When ZrO2 (zirconium oxide) (space group P4_2/nmc) is calculated with CHGNet 0.3.0 (machine-learned potential), the volume is 11.7 Å³/atom. As measured, ZrO2 (P42/nmc) has a volume of 11.16 Å³/atom (diffraction).

When Ba2Fe2O5 (space group P4/mmm) is calculated with r2SCAN+U, the largest atomic moment is 3.72 μB, the magnetisation is 0.00 T and the lead of parallel spins over the best other order is -286.9 meV per magnetic atom. In the lab, BaFeO2.5 (monoclinic vacancy-ordered perovskite, P21/c) shows an ordered moment of 3.8 μB (for Fe, 300 K, neutron powder diffraction).

We ran rev-vdW-DF2 on Ge2HF7 (space group R3m) and found that its net moment is 0.00 μB/atom.

We ran WC on ceria (CeO2) (under biaxial strain of +0.75% in the (001) plane) (remark: doubtful) and found that its hole mass (harmonic mean over directions) is 1.473 m_e.

When La2YTiO6 (space group P21/c) is calculated with DFT-r2SCAN, the net moment is 0.10 μB/atom.

When an ultrathin sheet of epsilon-InSe (layer count 2) is calculated with PBE+D3(BJ), the cleavage energy is 0.32 J/m2.

When BaReN2 (barium rhenium nitride) (space group P4/mmm) is calculated with DFT-r2SCAN, the bulk modulus is 142 GPa.

We ran PET-OMAD-S+D3(BJ) (machine-learned potential) on an ultrathin sheet of MoSSe (space group P-3m1) (layer count 3) and found that its cleavage energy is 0.90 J/m2.

When ScAlN2 (space group Cm) is calculated with DFT (LDA), the hole mass (harmonic mean over directions) is 0.471 m_e.

When TlInSe2 (thallium indium selenide) (space group P6_3/mmc) is calculated with r2SCAN+rVV10, the density is 7.44 g/cm³ and the cohesive energy is 3.25 eV/atom. In the lab, TlInSe2 (tetragonal, I4/mcm) shows a density of 7.18 g/cm³ (single crystal, 293 K).

We ran DFT-r2SCAN on the Ti-Ni compound Ti2Ni3 (space group I4/mmm) and found that its density is 7.14 g/cm³, its energy above competing phases is 21 meV/atom, its cohesive energy is 5.07 eV/atom and its states at Fermi level is 0.58 per eV per atom.

When NbWC (niobium tungsten carbide) (space group Pmn2_1) is calculated with PET-OMAD-S (machine-learned potential) (remark: without LO-TO splitting), the top optical phonon is 673 cm-1.

We ran DFT-r2SCAN on Y2Ru3Si5 (space group Ibam) and found that its density is 6.37 g/cm³, its energy above competing phases is 8 meV/atom, its cohesive energy is 5.94 eV/atom and its states at Fermi level is 0.16 per eV per atom.

We ran DFT-PBEsol on ordered Ga0.5Al0.5Sb (space group Pm) (+0.8% [010] uniaxial strain) and found that its lattice constant a is 7.487 Å, its lattice constant b is 4.391 Å, its lattice constant c is 10.61 Å, its density is 4.861 g/cm³, its mean distance to the nearest neighbour is 2.654 Å and its shortest distance from Ga to its first shell of neighbours is 2.644 Å.

We ran DFT-r2SCAN on NbTa2CN2 (space group P-6m2) (in the unit cell of NbW2CN2) and found that its phonon-limited resistivity at 300 K is 19.1 μΩ cm.

When the Y-Ir compound Y5Ir3 (space group P4/ncc) is calculated with DFT-PBEsol (remark: doubtful: it includes the strain energy of another functional's geometry), the energy of formation is -0.73 eV/atom.

When ordered Ba0.5Sr0.5AlSi (space group Pmm2) is calculated with DFT-r2SCAN, the net moment is 0.00 μB/atom.

We ran HSE (33% exact exchange) with PBEsol spin-orbit shift on GaAs, doped with 10^18.93 cm⁻³ Zn, grown at 750 °C with anion share 0.5 and found that its acceptor level is 0.0236 eV.

When the Pd-Ga compound Pd5Ga7 (space group R-3m) (pH: 7) is calculated with a Pourbaix diagram (r2SCAN, with tabulated energies of ions and oxides), the driving force to decompose in water at pH 7 and 0 V is 0.43 eV per atom, the share of its atoms other than O and H that dissolve or leave as gas at pH 7 and 0 V is 0.0 % and the volume of the solids with oxygen that it turns into at pH 7 and 0 V, over its own is 0.6.

When ZrCo2Si2 (zirconium cobalt silicide) (space group Fmmm) is calculated with DFT-PBEsol, the density of states within about 0.4 eV of the Fermi level is 0.572 states/eV per atom, the shear modulus (Hill average) is 117.8 GPa, the Young's modulus (Hill average) is 295.6 GPa, the highest zone-centre vibration of the computed cell is 514.5 cm⁻¹, the Poisson's ratio (Hill average) is 0.254 and the longitudinal speed of sound in a polycrystal is 7.304 km/s.

We ran PET-OMat-S (machine-learned potential) on the (010) surface of Mg2CdHg2S2Te3 (space group Cm) (6.5 Å film) and found that its surface energy is 0.24 J/m2.

When the (101) face of Mo-Ni compound MoNi (space group P4/mmm) (10.7-Å-thick slab) is calculated with vdW-DF-cx, the density of states within about 0.2 eV of the Fermi level is 1.008 states/eV per atom.

We ran DFT-HSE06 on K3AlF6 (space group Fm-3m) and found that its energy of formation is -3.28 eV/atom. Experimentally, K3AlF6 (tetragonal, I41/a) has a formation enthalpy of -3326.3 kJ/mol (298 K).

We ran PBEsol+DMFT at 600 K with a fixed double counting on the Co-Ni-Zn compound Co3Ni2Zn (space group C2/m) (double counting: fixed, kelvin: 600) and found that its magnetic ions' share of the states at the poorer edge of the gap by DMFT, taken as 0 if there is no gap or a wide band sets it is 0.0 %.